Calculated properties

RbAgScCl5 (C2/c) by r2SCAN+rVV10 -> average atomic basin volume of rubidium from Bader analysis 27.9 Å3, average atomic basin volume of silver from Bader analysis 24.1 Å3, average atomic basin volume of scandium from Bader analysis 9.6 Å3, average atomic basin volume of chlorine from Bader analysis 31.5 Å3
monoclinic K3PmY2Te6 (No. 12) by r2SCAN+rVV10 -> effective mass of holes in the b direction 0.39 mₑ, hole effective mass along a 0.39 mₑ, out-of-plane hole effective mass (⊥ ab) 2.2 mₑ
orthorhombic Fe4O5 (No. 63) by optB86b-vdW -> total magnetic moment per atom 0.5 μB per atom
orthorhombic Sr3Mg4Pd4 (No. 71) by DFT (r2SCAN) -> Drude plasma energy ħΩ_p 3.89 eV, Fermi-surface rms average of v_F 5.93 ×10⁵ m/s, ρλ 20.2 ×10⁻¹⁶ Ω m², lowest plasma frequency ω_p 3.11 eV, Drude plasma energy (maximum over directions) 4.55 eV, electrical resistivity times electron mean free path (ρ·λ) for transport along the best axis 14.9 ×10⁻¹⁶ Ω m²
monoclinic SrZnAs2O7 (No. 14) by DFT (r2SCAN) -> C46 -9.0 GPa
orthorhombic dicobalt carbide (No. 58) by DFT (r2SCAN) -> atomic volume 9 Å3/atom; vs lab value: volume = 9.38 Å³/atom (diffraction)
MgAgIn (P-6m2) by DFT (r2SCAN) -> atomic volume 21 Å3/atom
tetragonal Co4Pt5 (No. 139) by DFT (r2SCAN) -> calculated E_gap with SO coupling 0.00 eV